First-principles data

1. Al6P2AsSb3 in No. 156: PBEsol (remark: without LO-TO splitting) highest phonon wavenumber at q = 0 (without LO–TO splitting) 429 cm^-1
2. ScVTe2O8 in No. 14, Te_Sc center, in the growth limit that most favours this defect: r²SCAN+rVV10 with HSE06 band edges formation energy with the Fermi level at midgap 0.43 eV
3. intermetallic Rh2Co4Pt in No. 160, (11-20) slab, thickness t = 5.2 Å: PBEsol mean distance to the closest neighbouring atom 2.396 Å, vertical distance between the film's topmost and bottommost nuclei 4.075 Å, minimum atomic pair distance r_min 2.313 Å
4. Hf3O3N2 in No. 63, Va_O center, 8f site at (0, 0.04, 0.12): r²SCAN with HSE06 band edges (remark: further charges may be stable) no-phonon line energy for electron trapping by the defect in charge state +2 2.42 eV, lattice relaxation energy for electron capture by the +2 charge state 0.96 eV, average vibrational quantum for electron capture by a centre of charge +2 48 meV, HR factor S, lower limit (e⁻ capture, charge state +2) 20.1, classical ΔE_b for nonradiative electron capture at charge +2 0.55 eV, emission peak energy for radiative electron capture in charge state +2 1.46 eV
5. cobalt monoboride in No. 187: PBEsol volume 8.1 Å³/atom; vs experiment: CoB (Pnma): volume 7.86 Å³/atom (diffraction)
6. thorium nitride iodide in No. 129, Va_N center, in the growth limit that most favours this defect: r²SCAN+rVV10 with HSE06 band edges (remark: further charges may be stable) formation energy with the Fermi level at midgap -0.88 eV
7. YNb(PO4)2(SO4) in No. 9: r2SCAN energy above hull (E_hull) 42 meV atom⁻¹, energy of cohesion 5.74 eV per atom, density ρ 2.95 g cm⁻³
8. P63/mmc Ti2AlN(0001) on Pn-3m Cu2O(111): r²SCAN+rVV10 (remark: this method failed a lab check: work of separation) work per unit area to separate the interface into two free surfaces 5.47 J m-2
9. C8H11N5O3 in No. 2: r²SCAN+rVV10 2p-projected electron count per N site in the occupied bands 3.6, centroid of the occupied N 2p PDOS (E_VBM = 0) -5.39 eV
10. SrBi2HfO6 (strontium bismuth hafnium oxide) in No. 146: HSE06 theoretical electronic band gap 4.17 eV
11. Rb2KNpF8 (rubidium potassium neptunium fluoride) in No. 119: r²SCAN+U V_zz at the K nucleus -0.78 ×10²¹ V/m², electric field gradient asymmetry η at the potassium nucleus 0.10, magnitude of the K quadrupole coupling constant 1.14 MHz, highest nuclear quadrupole resonance frequency of potassium 0.570 MHz, V_zz at the F nucleus 7.08 ×10²¹ V/m², electric field gradient asymmetry η at the fluorine nucleus 0.23
12. SrAg2CrF8 (strontium silver chromium fluoride) in No. 10: r²SCAN+U average net Bader charge per Ag atom 1.04 e, average net Bader charge per Sr atom 1.74 e, average net Bader charge per Cr atom 2.09 e, average net Bader charge per F atom -0.74 e
13. tricalcium dinitride in No. 12: r2SCAN upper limit of the phonon spectrum 578 cm^-1, highest Γ-point LO phonon wavenumber 578 cm^-1, ⟨ω_ph⟩ 264 cm^-1, Debye characteristic temperature from the first moment of the phonon spectrum 507 K, width of the largest phonon bandgap 0 cm^-1, zero-point vibrational energy 49.2 meV atom⁻¹
14. intermetallic TaCo4Ga3 in No. 139, (100) slab, thickness t = 8.2 Å: r2SCAN density of states N(E) averaged over approximately E_F ± 0.2 eV 0.453 states/eV per atom, spin polarisation near the Fermi level -12.47 %, largest local magnetic moment (spin contribution) 1.315 μB
15. intermetallic Cr3FeAl2 in No. 99: r2SCAN local magnetic moment on Fe 2.75 μB
16. Sr2Zn3Ge (strontium zinc germanide) in No. 25: r2SCAN volume 25.0 Å³/atom
17. single-layer MoSe2/Ag(111) interface: r²SCAN+rVV10 W_ad (unrelaxed) 0.711 J m-2, interlayer distance 2.76 Å, work function Φ of the contact 4.52 eV, VL shift on addition of the two-dimensional layer -0.274 eV
18. TlCuGaF6 (thallium copper gallium fluoride) in No. 5: r2SCAN m_e* 31.00 m₀
19. PdMo(NH3)4O4 in No. 141: r²SCAN+rVV10 shifted to the HSE06 gap long-wavelength refractive index 1.73, high-frequency dielectric constant 3.01, n(589 nm) 1.76, long-wavelength birefringence 0.055, birefringence Δn at 589 nm 0.060, ν_d 39
20. a-Si0.66Y0.34O0.596N0.823: r²SCAN+rVV10 (remark: a learned potential made the glass) density ρ 3.791 g cm⁻³, E 141.748 GPa, average cation CN 4.738, average bond length d_avg 1.995 Å, ΔE_form -2.149 eV per atom
21. 4H-Ge in P63/mmc, +2.4% biaxial strain in the (11-20) plane: Tersoff (force field) minimum optical phonon frequency ω_min at the Γ point (imaginary modes negative) 74.41 cm^-1
22. Cu2RhI6 (copper rhodium iodide) in No. 148: PBEsol+DMFT largest lasting magnetic moment of any d shell in the paramagnetic regime 0.024 μB, instantaneous d-shell moment (maximum over sites) 1.133 μB, m*/m_band 1.004
23. strontium disulfide in No. 15, (010) slab, thickness t = 6.7 Å: optB88-vdW surface electron affinity (EA) 2.67 eV
24. C21H19P in No. 1: r²SCAN+rVV10 shifted to the HSE06 gap threshold energy for direct absorption of 1 per micrometer 3.74 eV, theoretical excess of the optical onset over the energy gap 0.14 eV, threshold energy for direct absorption of 10 per micrometer 3.79 eV, 589 nm absorption coefficient due to k-conserving transitions 0.00 per μm, ideal solar conversion efficiency of a 0.5 micron thick PV cell without phonon-assisted absorption 0.4 %